Calculations on NbCu₃TeSe₃ in R3m with r2SCAN yield a VB1–VB2 splitting of 0.00 eV.

With HSE06+D3(BJ), we obtain for HfAl₂MgO₆ in P3̄m1 a calculated direct band gap of 3.749 eV and a median optical transition energy of 12.53 eV.

Calculations on CuV₃Zr₂ in R3̄m with PET-OMat-S (machine-learned potential) yield a bulk elastic modulus of 126 GPa.

With MS-B86bl, we obtain for SnInP in F4̄3m an atomic volume of 27 Å³ per atom.

With r2SCAN, we obtain for AlAuSc₄C₂ in P6̄m2 a net magnetic moment μ of 0.1 μB/atom.

Calculations on chalcopyrite CuGaS2 in I-42d with r2SCAN yield a lowest q = 0 optical phonon frequency ν_opt (minus sign if imaginary) of 83.64 cm⁻¹.

With r2SCAN, we obtain for Tl2MoSe4 in C2 a calculated VBM–CBM gap of 0.6 eV.

Calculations on MgBr₂ in P6₃mc (same cell size and shape as MgCl₂) with HSE06+D3(BJ) yield a calculated VBM–CBM gap of 6.1 eV. As measured, unstrained MgBr2 (P-3m1) has a band gap of 8.2 eV.

With HSE06, we obtain for LaSc2Se4 in Cmcm a calculated VBM–CBM gap of 0.0 eV.

Calculations on IrTl₃F₆ in Immm with HSE06 yield a calculated direct band gap of 3.35 eV, a calculated band gap with SOC of 2.75 eV and a calculated spin-orbit-corrected direct band-gap energy of 2.77 eV.

With r2SCAN, we obtain for TiFeP in P-62m (remark: metallic, and in good metals electrons carry most of the heat) a bulk modulus divided by modulus of rigidity of 1.55, a longitudinal wave speed cL of 7.60 km s⁻¹, a vt of 4.48 km s⁻¹, an average sound velocity of 4.96 km s⁻¹, a T_Debye of 636 K and a κph,min of 1.7 W m⁻¹ K⁻¹.

Calculations on Au2GaAlO4 in Pnnm with PBEsol (remark: without LO-TO splitting) yield an ω_max(Γ) of 713 cm⁻¹.

With r2SCAN+rVV10, we obtain for InHg₂Cl in Cmcm a Re εr at 633 nm wavelength of 26 and an Im(ε) at 633 nm of 20.

With r2SCAN+D3(BJ), we obtain for HfTeSe in C2/m (+0.75% biaxial strain in the (100) plane) an atomic volume of 29 Å³ per atom.

Calculations on the boron vacancy in Tm₃B₅O₁₂ in Pmna (Wyckoff position 8i (0.2, 0.47, 0.15), at the chemical potential limit that most favours the defect) with r2SCAN with HSE06 band edges yield a defect formation energy with EF halfway between the VBM and CBM of 0.70 eV.

Calculations on Ir₃Cr in Pm3̄m (+3% [111] uniaxial strain) with PBEsol yield an average DOS within approximately ±0.2 eV of the Fermi level of 0.734 states/eV per atom, a Fermi-surface average of vF of 5.482 10⁵ m/s, a degree of spin polarisation around EF of 41.02 %, a largest local magnetic moment (spin contribution) of 1.695 μB, a strain energy per atom of 24.38 meV per atom and a uniaxial stress (tension positive) of 18.65 GPa.

Calculations on holes in Ti7Sn3O20 in Cmmm with HSE06 + spin-orbit coupling yield a peak relaxation-time-normalized power factor at room temperature with S at least 100 μV K⁻¹ in absolute value of 4.4 ×10¹⁰ W/(m K² s).

With HSE06, we obtain for ZrInRa₂O₆ in Fm3̄m a calculated VBM–CBM gap of 0.0 eV.

With r2SCAN+U+rVV10, we obtain for KTi2Cl6 in C2/m a valence band effective density of states Nv at room temperature of 7.9e+20 cm^-3, a splitting between the top valence band and the next same-spin band of 0.42 eV and an energy distance to the opposite-spin VBM of 2.82 eV.

With r2SCAN+rVV10, we obtain for Hf(0001) on top of YF₃(001) an interfacial distance of 1.80 Å.

Calculations on Al₂ZnPtLa in I4mm with HSE06 yield a lowest q = 0 optical phonon frequency ν_opt (minus sign if imaginary) of 75.08 cm⁻¹.

With r2SCAN + spin-orbit coupling, we obtain for CoNi2Rh in I-4m2 a κ (magnetic hardness) of 0.60, an upper limit of the energy product of 257 kJ/m³ and a magnetization due to electron spin of 1.14 T.

With r2SCAN+rVV10 with HSE06 band edges, we obtain for VH₂(111) on a SrO(100) substrate (remark: this method failed a lab check: a barrier's change between two metals on one substrate) an n-SBH of 1.62 eV and a p-SBH of 3.15 eV.

Calculations on S in P3₂21 with HSE06+D3 yield a lattice parameter a of 8.029 Å, a c lattice constant of 4.326 Å, a theoretical density of 1.984 g/cc, an average nearest-neighbour interatomic distance of 2.041 Å, a minimum first-shell distance around S of 2.039 Å and a maximum first-shell bond length around sulfur of 2.044 Å. When S (native sulfur, orthorhombic, Fddd) is measured, the density is 2.1 g/cm³ (specific gravity).

With r2SCAN, we obtain for Zn₂CuCa₂As₃ in P6₃/mmc (at a temperature of 300 K) a median MFP of heat-carrying phonons of 30 nm, a median velocity of the phonons responsible for heat conduction of 2.5 km s⁻¹ and a median lifetime of heat-carrying phonons of 12 ps.

Calculations on Pr5Co2B6 in R-3m with r2SCAN yield an absorption cross section per unit volume of a small sphere in water from 400 to 700 nm of 9.9 μm²/μm³ and an absorption cross section per unit volume of a small sphere in water from 700 to 1350 nm of 3.2 μm²/μm³.

With HSE06 + spin-orbit coupling, we obtain for holes in TaInO₃ in C2/m a S at carrier concentration 1e+18 cm⁻³ and T = 900 K of 760 μV K⁻¹, a S at carrier concentration 1e+19 cm⁻³ and T = 900 K of 562 μV K⁻¹, a S at carrier concentration 1e+20 cm⁻³ and T = 900 K of 363 μV K⁻¹ and a S at carrier concentration 1e+21 cm⁻³ and T = 900 K of 160 μV K⁻¹.

Calculations on beta-CuNa₂P₂O₇ with r2SCAN yield an atomic volume of 13 Å³ per atom. In the lab, CuNa2P2O7 (C2/c) shows a volume of 12.77 Å³/atom (diffraction).

With r2SCAN+rVV10, we obtain for P-3m1 SnS2(0001) on P63/mmc MoTe2(0001) a W_sep of 0.303 J/m^2, a shortest interatomic distance across the interface of 3.86 Å and an interface dipole potential of 0.271 eV.

With r2SCAN+U+rVV10, we obtain for In2Cr3F8 in P-1 a 45 component of the elastic stiffness tensor in Voigt notation of 1.1 GPa, a 46 component of the elastic stiffness tensor in Voigt notation of -0.3 GPa and a 56 component of the elastic stiffness tensor in Voigt notation of 1.4 GPa.

With PET-OMat-S+D3(BJ) (machine-learned potential), we obtain for TiSeHI in R3m a lowest q = 0 optical phonon frequency ν_opt (minus sign if imaginary) of 111.6 cm⁻¹.

Calculations on CrBaCl₄ in C2/m with r2SCAN+U+rVV10 yield a m*_DOS (electrons) of 11 m_e, an electron effective density of states (Nc) at room temperature of 8.9e+20 cm^-3, an energy separation to the next conduction band of the same spin of 1.68 eV, an effective mass of holes of 23 m_e, a density of states effective mass of holes of 14 m_e and a valence band effective density of states Nv at room temperature of 1.3e+21 cm^-3.